First-principles data

DFT-LDA predicts that CBrN [R3m] (remark: without LO-TO splitting) has a highest optical phonon frequency at Γ of 2203 cm-1. Experiment gives CBrN (Pmmn) a highest zone-centre phonon of 2190 cm⁻¹ (polycrystal, 78 K, Raman).